PBE run on WTaSi (space group Ima2), on the lattice of HfTaSi finished: density of states within about 0.2 eV of the Fermi level = 0.786 states/eV per atom
HSE06 run on AcLi2S4Sb (space group C2) finished: magnetic moment = 0.00 μB per atom
HSE06 run on ordered PbS0.5Se0.5 (space group R-3m) finished: calculated band gap = 0.72 eV; vs measured: PbS0.5Se0.5 (alloy, Fm-3m): band gap = 0.33 eV (300 K)
r2SCAN run on Ge2SrZn2 (space group I4/mmm) finished: formation energy = -0.42 eV per atom
r2SCAN run on Hf2N2O (space group I4/mmm), point defect N_i^×, 25-atom cell, from the pure elements finished: formation energy = 2.81 eV
SevenNet-l3i5 (machine-learned potential) run on CHfN2Ti2 (space group I4mm) finished: formation energy = -1.52 eV per atom
PBEsol run on Ti3Pb (space group P63/mmc), (0001) surface, 7.1 Å film finished: work function = 4.23 eV
PBEsol run on CuLa2NiSb4 (space group P-4m2) finished: formation energy = -0.77 eV per atom
PET-OMAD run on OsSbTa (space group F-43m) finished: rise of pressure for each kelvin at fixed volume and 300 K by a learned potential = 3.17 MPa/K
r2SCAN+rVV10 run on zinc nitride fluoride (space group P212121) finished: volume = 13.7 Å³ per atom
HSE06 run on BiO2Rb(0 0 1) surface (space group C2/c), 5.0 Å film finished: calculated smallest direct gap = 3.458 eV
PET-OMAD-S (machine-learned potential) run on high tridymite (silicon dioxide), -0.8% uniaxial strain along [0001] finished: volume = 17.1 Å³ per atom; vs measured: unstrained SiO2 (P63/mmc): volume = 15.23 Å³/atom (diffraction)
PBE0 run on AlAsBN (space group R3m), +0.8% biaxial strain in the (10-10) plane finished: calculated band gap = 1.63 eV
PBE run on Ce2Co6Sc (space group P-3m1), no spin finished: volume = 14.3 Å³ per atom
HSE06@PBE run on C2K2Pd (space group P-3m1), +1.5% uniaxial strain along [0001] finished: calculated smallest direct gap = 2.454 eV; vs measured: unstrained C2K2Pd (P-3m1): smallest direct gap = 2.55 eV (powder, diffuse reflectance)
r2SCAN+U run on TlMn2OF7 (space group Imm2) finished: density = 5.22 g/cm³, energy above competing phases = 63 meV/atom
r2SCAN run on RbIn4 (space group I4/mmm) finished: plasma energy in r2SCAN = 4.58 eV, resistivity at 300 K of a square wire 8 nm wide in r2SCAN = 38.4 μΩ cm, phonon-limited resistivity at 77 K by Ziman's formula in r2SCAN = 5.13 μΩ cm, rise of the phonon-limited resistivity with temperature at 300 K in r2SCAN = 0.34 % per K, Drude lifetime of the electrons at 300 K = 10.1 fs, ratio of the highest to the lowest resistivity by direction in r2SCAN = 3.53
r2SCAN run on Ca3Cu2Al7 (space group R-3m) finished: volume = 19.1 Å³ per atom
PBEsol run on Tl2CO3 (space group P63/mcm) finished: volume = 16.3 Å³ per atom
PET-MAD-S 1.6 (machine-learned potential) run on cubic lutetium dihydride, +0.75% biaxial strain in the (001) plane finished: lowest optical phonon at the zone centre (negative if imaginary) = 1056 cm⁻¹
PET-OMat-S (machine-learned potential) run on LaRhGa3 (space group I4mm) finished: elastic constant C44 = 27.94 GPa, Poisson's ratio (Hill average) = 0.364, longitudinal speed of sound in a polycrystal = 3.833 km/s, transverse speed of sound in a polycrystal = 1.773 km/s, elastic Debye temperature = 218.2 K
HSE06 run on InNaS2 (space group Cm) finished: calculated band gap = 1.30 eV; vs measured: InNaS2 (R-3m): band gap = 2.3 eV
r2SCAN run on HgInNb6 (space group I4/mmm) finished: formation energy = -0.01 eV per atom
EAM (force field) run on face-centered cubic cobalt metal(1 1 1) surface, 12.2 Å film finished: surface energy = 2.33 J/m²; vs measured: Co (Fm-3m): mean surface energy = 2.282 J/m² (high temperature, near melting point)
r2SCAN run on Ag2F5KNa (space group Pmc21) finished: magnetic moment = 0.00 μB per atom
r2SCAN+rVV10 run on AlCl7Cr2Se (space group Cm) finished: formation energy = -1.54 eV per atom
PBEsol run on MgO, (001) film, about 8 Å thick, with Zn for the outermost Mg finished: calculated band gap = 1.36 eV
VASP (PBE, half hole) run on sulfur-bridged dimer H3CO–Si(O)(O)–S–Si–H on a surface strained by +1.5% finished: O 1s shift = 0.49 eV, Si 2p shift of the left atom = 3.26 eV
r2SCAN+rVV10 run on Ag2CsPS4 (space group I222) finished: density = 4.19 g/cm³, cohesive energy = 3.45 eV/atom
r2SCAN run on RhRu (space group R-3m) finished: lowest optical phonon at the zone centre (negative if imaginary) = 121.4 cm⁻¹
r2SCAN run on CuNi4Si2Zn (space group P4/mmm) finished: calculated band gap = 0.00 eV
isotropic Eliashberg theory in PBEsol run on BaCu2KP2 (space group P-3m1) finished: superconducting temperature by isotropic Eliashberg theory = 0.0 K